DFT results

Crystal, Space group, System, measured, Functional, Calculated band gap [eV]
ZnPdZr2, "Fm-3m, cubic", -, -, DFT (PBE), 0.0
Sn2I3Br, "R-3m, rhombohedral", -, -, hybrid DFT (HSE06), 2.2
MnLiKTe2, "I-4m2, tetragonal", -, -, r2SCAN+rVV10, 2.0
NaGeB3, Cmcm, -, -, DFT (r2SCAN), 0.8
AgP6I, "P-1, triclinic", -, -, hybrid DFT (HSE06), 1.4
CuBa2O4, "I4/mmm, tetragonal", -, -, DFT (r2SCAN), 0.0
CsCl, F-43m, -, "CsCl (Pm-3m): band gap 8.4 eV (approximate, exciton absorption not clearly separated, optical absorption)", hybrid DFT (HSE06), 5.5
SnPbO2, "R3m, rhombohedral", -1.5% biaxial strain parallel to (0001), -, HSE06@PBE, 1.7
SrMg2N2, P63/mmc, -, -, DD-r2SCANH with spin-orbit coupling, 3.2
AuSbSe, "Cm, monoclinic", -, -, r2SCAN+D4, 0.0
zinc hydroxyfluoride (Zn(OH)F), "R3m, rhombohedral", -, "Zn(OH)F (Pna21): optical gap 3.25 eV (298 K, indirect transition assumed, UV-Vis Tauc plot)", r2SCAN+rVV10, 3.6
HfSi2O6, C222, -, -, HSE06@PBE, 6.6
Ga5InTe6, "Cm, monoclinic", "freestanding sheet, layer number N = 1", -, hybrid DFT (HSE06), 2.0
Ga2PAs, "P3m1, trigonal", -, "Ga2PAs (alloy, F-43m): band gap 2.0 eV (300 K)", PBE+D3(BJ), 0.7
B4 magnesia, -, lattice fixed to that of ZnO, unstrained MgO (Fm-3m): band gap 7.6 eV, HSE06@PBE, 5.3
cadmium selenide (CdSe), "Cmc21, orthorhombic", -, "CdSe (hexagonal, P63mc): band gap 1.75 eV", PBE0@PBE, 2.1